DFT results

When a nanosheet of ordered GeS$_{0.5}$Se$_{0.5}$ (under an in-plane biaxial strain of +1%) is calculated with HSE06@PBE, the theoretical energy band gap is 1.61 eV.
We ran LDA on Ge$_8$S$_3$Se$_4$Te [Pm] and found that its theoretical energy band gap is 0.64 eV.
We ran r²SCAN on Tl$_2$Ba$_4$Cu$_2$O$_9$ [Pmmm] and found that its theoretical energy band gap is 0.14 eV.
We ran GGA-PBEsol on HfReP [P$\bar{6}$2m] and found that its theoretical energy band gap is 0.00 eV.
When Ag$_2$Cr$_3$Se$_5$STe [P31m] is calculated with r²SCAN, the theoretical energy band gap is 0.00 eV.
When zinc-blende AlP [F-43m] (+1% biaxial strain in the (001) plane) is calculated with GW (G0W0@PBE), the theoretical energy band gap is 2.22 eV. As measured, unstrained AlP (F-43m) has a band gap of 2.45 eV (300 K, indirect absorption edge).
We ran HSE on CsI [Fm$\bar{3}$m] and found that its theoretical energy band gap is 4.94 eV. In the lab, CsI (Pm-3m) shows a band gap of 6.2 eV.
We ran GW (G0W0@r2SCAN) on RbCd(NO2)3 [R3] and found that its theoretical energy band gap is 5.68 eV.